Calculated properties

CaY2Te4 (Fd-3m, no. 227)
functional: hybrid DFT (HSE06)
calculated band gap: 2.32 eV

WCdAs2 (P-6m2, no. 187)
functional: hybrid DFT (HSE06)
calculated band gap: 0.00 eV

LaIn3 (Pm-3m), +3% uniaxial strain along [110]
functional: DFT-LDA
calculated band gap: 0.00 eV
experiment: unstrained LaIn3 (AuCu3 type, Pm-3m): band gap = 0 eV (a metal, no gap)

ferroelectric LiTaO3 (R3c)
functional: DFT (PBE)
calculated band gap: 3.83 eV
experiment: band gap = 4.7 eV

fluorite cadmium fluoride (Fm-3m, no. 225)
functional: DFT (PBE)
calculated band gap: 2.86 eV
experiment: band gap = 8.0 eV (cubic fluorite)

LiBC2 (Cmcm, no. 63)
functional: hybrid DFT (HSE06)
calculated band gap: 0.35 eV

Zr3B2C2 (R-3m, no. 166)
functional: DFT (r2SCAN)
calculated band gap: 0.00 eV

Cu4TiTe4 (R3m, no. 160)
functional: hybrid DFT (HSE06)
calculated band gap: 0.24 eV

Ga2AlPSb2 (I-4m2, no. 119)
functional: HSE06@PBE
calculated band gap: 1.08 eV

Tl3AlGa2S3Se3 (Cm, no. 8)
functional: r2SCAN+D3(BJ)
calculated band gap: 0.56 eV

rocksalt sodium bromide, at 1 GPa
functional: GW (G0W0@PBE)
calculated band gap: 6.71 eV
experiment: NaBr (NaCl structure, Fm-3m) at ambient pressure: band gap = 7.5 eV (approximate value)

zincblende cadmium telluride (F-43m, no. 216), -2% biaxial strain in the (001) plane
functional: GW (G0W0@PBEsol)
calculated band gap: 1.32 eV
experiment: unstrained CdTe (F-43m): band gap = 1.44 eV

HfTe2 (hafnium ditelluride) (P-3m1, no. 164), -2% biaxial strain in the (0001) plane
functional: PBE+rVV10L
calculated band gap: 0.00 eV

Zr3CN2 (P-3m1, no. 164)
functional: DFT (PBEsol)
calculated band gap: 0.00 eV

TlAsTe2 (R-3m, no. 166)
functional: DFT (r2SCAN)
calculated band gap: 0.39 eV
experiment: TlAsTe2 (amorphous): optical gap = 0.62 eV (300 K)

CaS (calcium sulfide) (Fm-3m, no. 225), on the lattice of SrS
functional: HSE06@PBE
calculated band gap: 3.85 eV
experiment: unstrained CaS (NaCl structure, Fm-3m): band gap = 4.43 eV (2 K, indirect, X-Gamma)

LiCaHg (Imm2, no. 44)
functional: DFT (PBEsol)
calculated band gap: 0.00 eV

φ-AgIn2 (I4/mcm), at 4 GPa
functional: DFT (PBE)
calculated band gap: 0.00 eV
experiment: AgIn2 (C16, I4/mcm) at ambient pressure: band gap = 0 eV (a metal, no gap)

RbAgCl2 (Cmcm)
functional: hybrid DFT (HSE06)
calculated band gap: 3.68 eV

alpha-sodium manganese dioxide
functional: DFT (PBE)
calculated band gap: 1.35 eV

Rb2PbCl6 (rubidium hexachloroplumbate) (Fm-3m, no. 225)
functional: HSE06@PBE
calculated band gap: 2.40 eV

Cs2AgAuO2 (Imm2, no. 44)
functional: hybrid DFT (HSE06)
calculated band gap: 2.62 eV

rutile zinc fluoride (P42/mnm, no. 136), (110) surface plane, 10.2 Å film
functional: PBE0@PBE
calculated band gap: 6.41 eV
experiment: bulk ZnF2 (P42/mnm): band gap = 7.0 eV

Hg2Mg3S4Se (R3m, no. 160)
functional: hybrid DFT (HSE06)
calculated band gap: 1.12 eV